Calculated properties

P2OSF4 [P2_1/m, monoclinic] by r2SCAN+D4 → mean atomic volume 17.9 Å3/atom
ZnAu2Hf [Fm-3m, cubic], (111) slab by r2SCAN+rVV10 → workfunction 4.86 eV
CuAu-ordered GaAlAs2 [P-4m2] by r2SCAN meta-GGA → calculated smallest direct gap 1.589 eV
Mg4Li2O5 [R-3m, rhombohedral] by HSE06 hybrid DFT → mean atomic volume 8.9 Å3/atom
post-perovskite MgNaF3 by HSE06 hybrid DFT → calculated lowest direct bandgap 9.25 eV
CuOHF [Pc, monoclinic] by r2SCAN meta-GGA → magnetic moment 0.00 μB/atom
AuTlS2 [C2/m, monoclinic] by r2SCAN meta-GGA → mass per unit volume 6.97 g/cm^3, energy relative to competing phases 50 meV/atom, E_coh 3.07 eV/atom
ScN [Fm-3m, cubic], on the lattice of TiN by DFT (PBE) → density of states within about 0.2 eV of the Fermi energy 0.040 states/eV per atom
CdRhLa [P-62m, hexagonal] by r2SCAN meta-GGA → mean atomic volume 22.9 Å3/atom
AlGa2Ni4Na11 [P-4m2, tetragonal], wavelength: 555, thickness: 10 by r2SCAN+rVV10, for the best-conducting or the mean polarisation → energy of the lowest-lying plasmon mode for the most conducting or the mean polarization 8.32 eV
RaPd2P2 [P4/mmm] by anisotropic Eliashberg theory in PBEsol → T_c (aniso. Eliashberg) 0.0 K
K2Zr(PO4)2 [P-3] by r2SCAN+rVV10 → G 24 GPa, E-modulus 62 GPa
SrBa2SbN [Cmcm, orthorhombic] by r2SCAN+rVV10 → rate of energy dissipation of a hot electron by POP scattering 2.698 eV/ps, mean time between polar phonon emissions by a hot electron 9.4 fs, effective mass m* of hot electrons 0.535 m0, power loss per hot hole to polar phonons 2.213 eV/ps, hot-hole polar optical phonon emission time 11.4 fs, hot-carrier effective mass (holes) 0.382 m0
MnSiN2 [P41212] by a study of an altermagnet's splitting in HSE06 (with r2SCAN's k-mesh correction) (remark: from a coarse k-mesh) → average altermagnetic spin splitting (HSE06) 0.099 eV
Mo4WN3 [P-6m2, hexagonal] by r2SCAN meta-GGA → E_f -0.37 eV/atom
TaUFrO6 [P2_1/m, monoclinic] by DFT (PBEsol) → mass per unit volume 7.82 g/cm^3
Ruddlesden-Popper Sr2TiO4 [I4/mmm], -1% biaxial strain in the (001) plane by DFT (PBEsol) → min. optical phonon freq. at Γ (imag. as negative) 119.0 1/cm, direction-averaged lattice contribution to the thermal conductivity at 300 K 6.101 W/mK, κ_lat ⊥ c at 300 K 6.722 W/mK, c-axis lattice thermal conductivity at 300 K 4.857 W/mK, Tr(κ_L)/3 at 300 K with zero isotopic mass variance 6.123 W/mK; vs lab value: Sr2TiO4 (I4/mmm): thermal conductivity 2.9 W/(m K) (film, 200 nm, along c, 295 K, time-domain thermoreflectance)
Ti2LuB2O [Cmmm, orthorhombic] by DFT (PBE) → mass per unit volume 7.44 g/cm^3, energy relative to competing phases 78 meV/atom, E_coh 6.52 eV/atom, density of states at the Fermi energy 0.24 per eV per atom
AlScN2 [P3m1, trigonal], on the lattice of GaAlN2 by r2SCAN meta-GGA → static dielectric constant ε_0 9.7
YKSe2 [R-3m, rhombohedral] by DFT (PBEsol) → m_e* 0.51 m0
Na4H3I [Pm-3m, cubic] by PET-OMAD-S (machine-learned potential) → E_f -0.30 eV/atom
Al6Fe6Hf [C2/m, monoclinic] by r2SCAN meta-GGA → mass per unit volume 6.30 g/cm^3, energy relative to competing phases 10 meV/atom, E_coh 4.62 eV/atom, density of states at the Fermi energy 0.44 per eV per atom
LuOF [Imma] by r2SCAN meta-GGA → E_f -3.93 eV/atom
Dy5Pd2Sb [I4/mcm] by r2SCAN meta-GGA → E_f -0.86 eV/atom
RuPr2NaO6 [P2_1/c, monoclinic] by r2SCAN meta-GGA → mass per unit volume 6.36 g/cm^3, energy relative to competing phases -38 meV/atom
FeSr3N3 [P6_3/m, hexagonal], on the lattice of Ba3FeN3 by DFT (PBE) → magnetic moment 0.00 μB/atom
PbRb [C2/c, monoclinic] by HSE06 hybrid DFT → calculated lowest direct bandgap 0.89 eV
zinc-blende ZnSe [F-43m, cubic], -2.4% uniaxial strain along [001], other dimensions held by rev-vdW-DF2 → calculated smallest direct gap 1.083 eV; vs lab value: unstrained ZnSe (sphalerite, F-43m): band gap 2.58 eV (at Γ)
AlRbBr3 [P2_1/c, monoclinic], window: 120 400 by r2SCAN meta-GGA → position of the strongest Raman peak between 120 and 400 cm⁻¹ 171 1/cm, absolute Raman efficiency of the dominant line in the 120–400 cm⁻¹ window 142.1 10⁻⁹ per cm and steradian, total Raman efficiency S_tot in the 120–400 cm⁻¹ window without LO lines 154.5 10⁻⁹ per cm and steradian, peak area of the strongest Raman mode in the 120–400 cm⁻¹ region normalized to the area of the entire spectrum 38 %, highest Γ-point phonon frequency without LO–TO splitting 472 1/cm
w-AlN, at 3 GPa by PET-OMAD-S (machine-learned potential) → direction-averaged lattice contribution to the thermal conductivity at 300 K 328.1 W/mK, κ_lat ⊥ c at 300 K 341.5 W/mK, c-axis lattice thermal conductivity at 300 K 301.3 W/mK, Tr(κ_L)/3 at 300 K with zero isotopic mass variance 328.5 W/mK; vs lab value: AlN (P63mc) at ambient pressure: thermal conductivity 250 W/(m K) (ceramic), thermal conductivity 285 W/(m K) (295 K), thermal conductivity 170 W/(m K) (packaging ceramic)
BiKCs2F6 [Fm-3m, cubic] by r2SCAN+rVV10 → magnetic moment 0.00 μB/atom
LiNa2Ge [F-43m, cubic] by r2SCAN meta-GGA → magnetic moment 0.00 μB/atom